First-principles data

WZ indium phosphide (InP) by r2SCAN, harmonic → r2SCAN upper-to-lower edge frequency ratio of the lowest phonon band gap (1 if no gap) 1.74, vibrational zero-point energy at the r²SCAN level 38.1 meV/atom, vib. entropy (298 K, r2SCAN) 63.6 J/(mol K) [observed: In0.5P0.5 (alloy, F-43m): standard entropy 31.38 J/(mol K) (298 K, handbook value)]